rhombohedral AuCs2Br (R-3m, No. 166); r2SCAN+rVV10; volume per atom: 46.4 A^3/atom
rhombohedral Ga2Li3 (R-3m, No. 166); GGA-PBEsol; volume per atom: 14.6 A^3/atom; vs experimental value: volume = 15.30 Å³/atom (diffraction)
trigonal Ru2CaO6 (P-31m, No. 162); r2SCAN meta-GGA; volume per atom: 12.7 A^3/atom
tetragonal MgSO4 (I-4, No. 82); r2SCAN meta-GGA; volume per atom: 17.1 A^3/atom; vs experimental value: MgSO4 (Pnma): volume = 11.39 Å³/atom (300 K, diffraction)
wurtzite ZnO, under biaxial strain of +2% in the (0001) plane; AM05; volume per atom: 12.1 A^3/atom; vs experimental value: unstrained ZnO (P63mc): volume = 11.90 Å³/atom (293 K, diffraction)
Hg2Pt3O8 (C2/m), no spin; r2SCAN meta-GGA; volume per atom: 12.3 A^3/atom
rhombohedral Pt2HgTe2 (R-3m, No. 166); r2SCAN+rVV10; volume per atom: 22.7 A^3/atom
monoclinic MgCa2TeO6 (C2/m, No. 12); r2SCAN meta-GGA; volume per atom: 11.7 A^3/atom
zinc-blende GaAs (F-43m), at 6 GPa; GGA-PBE; volume per atom: 21.9 A^3/atom; vs experimental value: GaAs (F-43m) at ambient pressure: volume = 22.59 Å³/atom (diffraction)
cubic BiSe (Fm-3m, No. 225); r2SCAN+rVV10; volume per atom: 28.3 A^3/atom; vs experimental value: volume = 26.87 Å³/atom (diffraction)
orthorhombic Lu5Si6O17I5 (Fmmm, No. 69); r2SCAN+rVV10; volume per atom: 18.7 A^3/atom
La3CrN5 (I4/mcm); r2SCAN meta-GGA; volume per atom: 14.8 A^3/atom
TlLaTe2 (R-3m); r2SCAN+rVV10; volume per atom: 37.5 A^3/atom
tetragonal RuMn2P2 (P42/nmc, No. 137); r2SCAN meta-GGA; volume per atom: 13.3 A^3/atom
tetragonal Fe4Ce2SiP3 (P4mm, No. 99); r2SCAN meta-GGA; volume per atom: 14.9 A^3/atom
monoclinic SnFeF5 (P21, No. 4); GGA-PBE; volume per atom: 17.7 A^3/atom
Heusler Co2MnSi; GGA-PBEsol; volume per atom: 10.7 A^3/atom; vs experimental value: volume = 11.09 Å³/atom (diffraction)
tetragonal Ir4Rh4Ta2Mg (P4/mmm, No. 123); GGA-PBE; volume per atom: 15.8 A^3/atom
rhombohedral Al3CuNi4 (R-3m, No. 166); r2SCAN meta-GGA; volume per atom: 11.5 A^3/atom
tetragonal BeAg2Te2 (P-4m2, No. 115); r2SCAN meta-GGA; volume per atom: 23.7 A^3/atom
cubic Zn2AuAg (Fm-3m, No. 225); GGA-PBE; volume per atom: 16.1 A^3/atom; vs experimental value: volume = 15.60 Å³/atom (diffraction)
AuGa2 (Fm-3m), -2.4% uniaxial strain along [001]; GGA-PBEsol; volume per atom: 18.7 A^3/atom; vs experimental value: unstrained AuGa2 (Fm-3m): volume = 18.57 Å³/atom (diffraction)
orthorhombic AuY2 (Pnma, No. 62); r2SCAN meta-GGA; volume per atom: 26.4 A^3/atom; vs experimental value: volume = 26.05 Å³/atom (293 K, diffraction)
ZnC2Se2 (Pc), at 4 GPa; GGA-PBEsol; volume per atom: 14.2 A^3/atom
tetragonal V2BiLaO8 (I-4m2, No. 119); r2SCAN+rVV10; volume per atom: 14.6 A^3/atom
monoclinic CaIBr (P21/c, No. 14); GGA-PBE; volume per atom: 43.5 A^3/atom
NaLuPd6O8 (Pm-3); r2SCAN meta-GGA; volume per atom: 11.8 A^3/atom
hexagonal LaI3 (P63/m, No. 176); r2SCAN+rVV10; volume per atom: 39.4 A^3/atom
trigonal InAg (P-3m1, No. 164); GGA-PBEsol; volume per atom: 20.5 A^3/atom
half-Heusler NiTiGe, under 3 GPa pressure; AM05; volume per atom: 14.3 A^3/atom
B2 AlCo, -1% uniaxial deformation along [001]; optB86b-vdW; volume per atom: 11.3 A^3/atom
tetragonal NbCsO2F2 (P4/mmm, No. 123); r2SCAN+rVV10; volume per atom: 16.7 A^3/atom